Formula & Space group & Case & Theory & Remark & Result & measured \\
\hline
Li$_{2}$CaZn & Fm-3m, no. 225 & - & r²SCAN & - & volume 21 Å³ per atom & - \\
SnP$_{7}$ & P-3, no. 147 & - & r²SCAN & - & crystal density 2.62 g/cm³; atomisation energy per atom 3.34 eV per atom & - \\
Mg$_{3}$MnTe$_{4}$ & Amm2, no. 38 & - & r²SCAN+rVV10 & - & formation enthalpy -0.9 eV per atom & - \\
wurtzite ZnO & P63mc & +0.75% biaxial strain in the (0001) plane & LDA & - & volume 11 Å³ per atom & unstrained ZnO (P63mc): volume 11.90 Å³/atom (293 K, diffraction) \\
BaZn2Ge2 & I4/mmm & - & PBE & - & volume 22 Å³ per atom & - \\
Cd$_{2}$SSe(11-20) slab & P3m1, no. 156 & 6.3 Å thin film & PBEsol & - & surface electron affinity χ 4.1 eV & - \\
InGaSTe & - & isolated sheet & HSE06 & doubtful & electron affinity χ 4.2 eV & - \\
MgZnGe$_{2}$As$_{4}$ & I-4, no. 82 & - & r²SCAN+rVV10 & - & crystal density 4.75 g/cm³; energy above the convex hull of competing phases 19 meV atom⁻¹; atomisation energy per atom 3.25 eV per atom & - \\
CuZn$_{3}$BS$_{5}$ & P1, no. 1 & - & HSEsol & - & formation enthalpy -0.8 eV per atom & - \\
calcite CaCO$_{3}$ & R-3c, no. 167 & - & r²SCAN+rVV10 & - & crystal density 2.75 g/cm³; energy above the convex hull of competing phases 10 meV atom⁻¹; atomisation energy per atom 6.17 eV per atom & density 2.71 g/cm³ (calcite, at STP), cohesive energy 2849.3 kJ/mol, or 5.9062 eV per atom (298.15 K, enthalpy of atomisation at 298 K) \\
Na2O2 & P-62m & - & r²SCAN & - & bulk elastic modulus 57 GPa & - \\
NaPF$_{6}$ & Fm-3m, no. 225 & ε$_{biax}$ = +4.5% in the (001) plane & PBEsol & - & calculated smallest direct gap 6.928 eV & - \\
NaNb(BO$_{3}$)$_{2}$ & P-31c, no. 163 & - & r²SCAN & - & crystal density 3.49 g/cm³; energy above the convex hull of competing phases 36 meV atom⁻¹; atomisation energy per atom 6.33 eV per atom & - \\
Mg2Si & Fm-3m & +1.6% uniaxial strain along [111] & PBEsol & - & volume 21 Å³ per atom & unstrained Mg2Si (Fm-3m): volume 21.22 Å³/atom (diffraction) \\
NpSiTe & P2$_{1}$/m, no. 11 & - & r²SCAN & the magnetic order is undecided & maximum local moment m$_{max}$ 3.60 μB; magnetisation μ$_{0M}$ 0.00 T; modulus of the electron spin polarization P(E$_{F}$) 0.0 %; E(lowest non-FM order) − E(FM) -1 meV per magnetic atom & - \\
rock-salt NaF & - & - & LDA & - & volume 11 Å³ per atom & volume 12.44 Å³/atom (303 K, diffraction) \\
NbVO2(PO4)2 & P4/n & - & DD-r²SCANH with spin-orbit coupling & - & difference between the lowest direct and fundamental band gaps (E$_{dir}$ − E$_{g}$) in DD-r2SCANH 0.00 eV & - \\
ScAlN$_{2}$ & C2/m, no. 12 & - & PBEsol & - & crystal density 3.623 g/cm³; mean nearest-neighbour (NN) spacing 1.973 angstrom; a 10.49 angstrom; unit cell dimension b 3.466 angstrom; c-axis lattice parameter 6.167 angstrom; cell angle beta (conventional cell) 125.2 deg & - \\
Zr$_{2}$Pd$_{2}$GaSb & R3m, no. 160 & - & r²SCAN & - & calculated direct gap E$_{g}$^dir 0.75 eV & - \\
KAgF$_{4}$ & I4/mcm, no. 140 & - & r²SCAN & - & ε$_{∞}$ (r2SCAN) 2.38 & - \\
Sc$_{5}$Mo$_{4}$Ru$_{6}$ & I4/mmm, no. 139 & wavelength: 633, thickness: 10 & PBEsol & - & color coordinate b* 3; chroma √(a*² + b*²) 3; flat-surface solar absorptance 36 %; light transmittance τ$_{v}$ of a layer of thickness 10 nm under daylight illumination 18 %; spectral bandwidth of optical hyperbolicity 0.00 eV; polarization contrast in reflectance at 633 nm 1 points & - \\
NaLi(NO3)2 & P21/c & - & r²SCAN & - & volume 11 Å³ per atom & - \\
PdCuBe$_{3}$Al & R3m, no. 160 & - & r²SCAN & - & minimum over directions of the r2SCAN phonon-limited resistivity ρ at 300 K 16.01 μΩ-cm; resistivity ratio of the least conductive to the most conductive direction at the r2SCAN level 1.02; phonon-limited resistivity at 77 K from the Ziman formula (r2SCAN) 1.59 μΩ-cm; phonon-limited (1/ρ)(dρ/dT) at T = 300 K 0.439 % per K; Drude mean free time of electrons at 300 K from the r2SCAN functional 31.0 fs; Drude plasma frequency calculated with r2SCAN 3.12 eV & - \\
Sr2LaAlO5 & I4/mcm & - & r²SCAN & - & magnetic moment per atom 0.0 μ_B/atom & - \\
Tl$_{4}$SiS$_{4}$ & I-4, no. 82 & - & r²SCAN+rVV10 & - & formation enthalpy -0.6 eV per atom & - \\
NiMnS$_{2}$ & P-3m1, no. 164 & - & HSE06 & - & formation enthalpy -1.0 eV per atom & - \\
NiSbS & P2$_{1}$3, no. 198 & - & PET-OMAD-S (machine-learned potential) & - & volume 17 Å³ per atom & volume 17.41 Å³/atom (diffraction) \\
Hg(CNO)$_{2}$ & R-3m, no. 166 & - & r²SCAN+rVV10 & without LO-TO splitting & highest phonon wavenumber at q = 0 (without LO–TO splitting) 2314 1/cm & - \\
TiWO$_{5}$(1 0 0) slab & Pmn2$_{1}$, no. 31 & 9.4 Å thin film & PBE & doubtful: it includes the strain energy of another functional's geometry & γ$_{surf}$ 0.7 J/m2 & - \\
monoclinic WP$_{2}$(1 1 0) slab & - & 11.6 Å thin film & PBE & - & work function Φ 4.9 eV & - \\
RbLiWO$_{4}$ & Pc, no. 7 & - & r²SCAN, static, by perturbation theory & - & static powder SHG coefficient 1.05 pm/V; static-limit second-order nonlinear coefficient d for identical polarisations at the optimum orientation 1.49 pm/V & - \\
hcp Re & - & +2.4% biaxial (0001) strain at constant perpendicular cell length & PET-OMAD-S (machine-learned potential) & without LO-TO splitting & highest phonon wavenumber at q = 0 (without LO–TO splitting) 135 1/cm & - \\